W3N [P6322] by WC => density of states within about 0.2 eV of the Fermi energy 0.538 states/eV per atom
Au3Nb [P4/nmm] by r²SCAN+SOC => density of states within about 0.2 eV of the Fermi energy 0.694 states/eV per atom
Mo2VTiO6 [R3], +1.2% biaxial strain parallel to (0001) by LDA (remark: doubtful) => density of states within about 0.2 eV of the Fermi energy 0.634 states/eV per atom, near-EF spin polarization -29.73 %, maximum local spin moment 1.083 μ_B
L12 GaFe3, +2% [110] uniaxial strain, lateral dimensions fixed by SCAN => density of states within about 0.2 eV of the Fermi energy 0.454 states/eV per atom, ⟨vF⟩ 3.467 10⁵ m/s, near-EF spin polarization -43.98 %, maximum local spin moment 2.539 μ_B [experimental value: unstrained GaFe3 (Fm-3m): ordered moment 1.7 μB (for Fe)]
ordered Hg0.5Zn0.5S0.5Se0.5 [P2/m] by SOGGA11 => density of states within about 0.2 eV of the Fermi energy 0.267 states/eV per atom
MoMnFeZn [F-43m] by PBEsol+SOC => density of states within about 0.2 eV of the Fermi energy 0.941 states/eV per atom, maximum local spin moment 0.725 μ_B, magnitude of the largest atomic orbital magnetic moment 0.023 μ_B
B2 GaRh by r²SCAN+SOC => density of states within about 0.2 eV of the Fermi energy 0.395 states/eV per atom
NiFe7 [Cmmm], +3.6% biaxial strain parallel to (001) by vdW-DF-C09 => density of states within about 0.2 eV of the Fermi energy 1.003 states/eV per atom, near-EF spin polarization 10.00 %, maximum local spin moment 2.458 μ_B